DFT results

compound	space group	case	functional	remark	result	measured
Li2MgGeTe4	I-4	-	r²SCAN	-	static dielectric constant κ 8.3	-
RbHgScF6	P312	+1.2% [11-20] uniaxial strain	vdW-DF-C09	-	volume 18.6 A^3/atom	-
4H-silicon carbide	-	vanadium dopant on a Si site next to a missing Si atom	HSE	V_Si–v_Si(-4) may not be converged; V_Si–v_Si can rearrange into a lower defect; shallow levels aren't counted	lower limit of the stable charge-state range -4 e	-
EuPdP	P63/mmc	As dopant on a P site, site fraction 1/8	r²SCAN	-	density of states within about 0.4 eV of the Fermi energy 2.089 states/eV per atom; spin polarisation near the Fermi level 86.91 %; net μ_spin per cell 53.79 Bohr magnetons; largest local spin magnetic moment μ_spin 6.733 Bohr magnetons	-
HfMnGe	P-62m	-	r²SCAN	-	density ρ 10.23 g/cm^3; formation energy with respect to competing phases -130 meV atom⁻¹; E_coh per atom 5.12 eV per atom; electronic density of states at the Fermi level N(E_F) 0.39 per eV per atom	-
LaIr2B2	Fddd	-	HSE	-	E_f -0.88 eV per atom	-
YGeS	I4/mmm	-	r²SCAN	-	spectral width of the hyperbolic regime 0.82 eV; mean imaginary part of the interband dielectric function from 800 to 2500 nm 7.6	-
GdRuSn	P-62m	-	r²SCAN	-	E_f -0.52 eV per atom	-
K3AgO2	Pnnm	-	r²SCAN	-	conduction-band effective mass 0.97 m_0	-
Pt2InS3	P-3m1	-	r²SCAN	-	unscreened free-carrier plasma energy ħω_p 2.52 eV; minimum principal-axis bare plasma energy ħω_p,min 2.35 eV; lowest bulk plasmon energy 20.26 eV; fraction of incident sunlight absorbed by an opaque specimen 53 %; daylight transmittance of a 10 nm film 40 %; spectral width of the hyperbolic regime 0.00 eV	-
Pd4As3Se5	R3	-	r²SCAN	-	phonon-limited resistivity at 300 K along the most conductive direction (r2SCAN, with any spin-orbit correction) 37.68 micro-ohm cm	-
Y5CuAg4	P4/mmm	-	r²SCAN	-	reflectance at 450 nm 35 %; reflectance at 550 nm 38 %; reflectance at 633 nm 51 %; reflectance at 650 nm 54 %	-
Zr3In	Pm-3n	-	PET-OMAD-S (machine-learned potential)	-	volume 21.6 A^3/atom	Zr3In (Pm-3m): volume = 22.18 Å³/atom (diffraction)
sodium zinc pyrophosphate	P42/mnm	-	r²SCAN	has imaginary modes	phonon ω_min (imaginary modes negative) -97 cm⁻¹; ω_max 1241 cm⁻¹	-
stannite copper cadmium germanium selenide	-	missing Cu atom	DD-RSH-CAM	-	transition level ε(0/1-) measured from the VBM 0.05 eV; transition level ε(0/1-) measured down from the CBM 1.16 eV	-
GeSSe	Cmmm	-	SCAN	-	computed E_g 1.44 eV	-
NbRu7	Fmm2	-	GGA-PBEsol	-	min. optical phonon freq. at Γ (imag. as negative) 131.8 cm⁻¹; electron-phonon coupling parameter 0.592; electron mean free path at 300 K 4.976 nm	-
TaSeS	R3m	ordering with R3m symmetry, 15% of pairs unlike	rev-vdW-DF2	-	volume 20.6 A^3/atom	-
CaCuP	P63/mmc	Cu antisite on the Ca site, in the growth regime where the defect forms most readily	r2SCAN with HSE06 band edges	-	defect formation energy ΔH_D,q (q = 0, E_F = E_V) 0.86 eV; defect formation energy ΔH_D,q (q = -1, E_F = E_V) 0.87 eV	-
magnesium chromate	C2/m	-	HSE	-	ion-clamped dielectric constant 3.24; refractive index n 1.80; n_max − n_min 0.045; sub-bandgap reflectance 0.082; α_el 7.55 Å³ per formula unit	-
ordered Cs0.5Rb0.5InCl2	P2/m	-	HSE	-	computed E_g 3.30 eV	-
quartz-type gallium arsenate	-	-	r²SCAN	-	phonon contribution to the Helmholtz free energy (T = 50 K) 78 meV atom⁻¹; phonon contribution to the Helmholtz free energy (T = 100 K) 76 meV atom⁻¹; phonon contribution to the Helmholtz free energy (T = 200 K) 66 meV atom⁻¹; phonon contribution to the Helmholtz free energy (T = 298 K) 49 meV atom⁻¹; phonon contribution to the Helmholtz free energy (T = 600 K) -37 meV atom⁻¹; phonon contribution to the Helmholtz free energy (T = 1000 K) -204 meV atom⁻¹	-
Sc3Mn2Co7	R-3m	-	r²SCAN	-	V_zz at the Mn nucleus -4.27 ×10²¹ V/m²; asymmetry parameter η of the Mn EFG tensor 0.00; abs(C_Q) for Mn 34.1 MHz; maximum manganese nuclear quadrupole resonance (NQR) frequency 10.2 MHz	-
Li3Mg2USe6	C2/m	-	HSE	-	computed minimum vertical gap between the valence and conduction bands 2.15 eV	-